At the DFT-HSE06 level, CsAuUSe3 (Cmcm) shows a calculated direct band gap of 2.10 eV.

At the DFT (LDA) level, CoAgTe4 (P2/m) (at 0.5 GPa) shows a lowest zone-centre optic mode frequency (negative when imaginary) of 69.84 cm^-1.

At the DFT-r2SCAN level, GaBiO3 (#62) shows a V/N of 11.7 Å3/atom.

At the DFT-r2SCAN level, RhCrTa6 (#139) shows a Cr-site Vzz of -6.43 ×10²¹ V/m², an electric field gradient asymmetry η at the chromium nucleus of 0.00, a magnitude of the Cr quadrupole coupling constant of 23.3 MHz, a highest ν_NQR(Cr) of 11.7 MHz, a Rh-site Vzz of 0.88 ×10²¹ V/m² and an electric field gradient asymmetry η at the rhodium nucleus of 0.00.

At the r2SCAN+U level, tetragonal Rh2CuO4 shows a V/N of 10.9 Å3/atom. Experimentally, it has a volume of 10.76 Å³/atom (295 K, diffraction).

At the r2SCAN+rVV10 level, Ni(111) on TaN(001) (rock salt structure) shows a Young's contact angle of 59.3 deg and an equilibrium interface separation deq of 2.11 Å.

According to r2SCAN+U and HSE06, TaTiNiO6 (#102) has an elastic tensor component C11 of 254 GPa, an elastic tensor component C12 of 180 GPa, an elastic tensor component C13 of 142 GPa, an elastic tensor component C33 of 456 GPa, an elastic tensor component C44 of 70.3 GPa and an elastic tensor component C66 of 196 GPa.

At the r2SCAN+rVV10 level, C12H14I6N2 (#2) shows an elastic tensor component C11 of 21.2 GPa, an elastic tensor component C12 of 8.2 GPa, an elastic tensor component C13 of 5.0 GPa, an elastic tensor component C22 of 15.0 GPa, an elastic tensor component C23 of 11.9 GPa and an elastic tensor component C33 of 32.1 GPa.